Ta6Nb5 (space group C2/m), (001) surface, 6.2 Å film by PBEsol → electron work function 3.8 eV
(110)-oriented ZnRhHf2 surface (space group P4/mmm), 9.3-Å-thick slab by r2SCAN+rVV10+SOC → electron work function 4.3 eV
(110)-oriented Sn2Ba6NF surface (space group Fm-3m), outermost layer 2 Ba, subsurface Ba2Sn2NF by r2SCAN+rVV10 → electron work function 2.0 eV
CuAg3, thin (110)-oriented layer, ~8 Å slab cut parallel to {100} of the cubic parent structure, with Au occupying the outermost Ag sites by PBEsol → electron work function 4.9 eV
(102)-oriented CuIrTh surface (space group Pnma) by r²SCAN → electron work function 3.2 eV
(10-10)-oriented PtHf6Te2 surface (space group P-62m), 6.6-Å-thick slab by PBEsol → electron work function 3.9 eV
(010)-oriented BaAs3 surface (space group P21/c), 11.7-Å-thick slab by r2SCAN+D3(BJ)-ATM → electron work function 4.0 eV
(001)-oriented Al4Sr surface (space group I4/mmm), outermost layer half a layer of Sr, subsurface Al by r²SCAN → electron work function 3.1 eV [experiment: Al4Sr (body-centred tetragonal, I4/mmm): work function 3.05 eV (film, (001) face, UPS secondary electron cutoff)]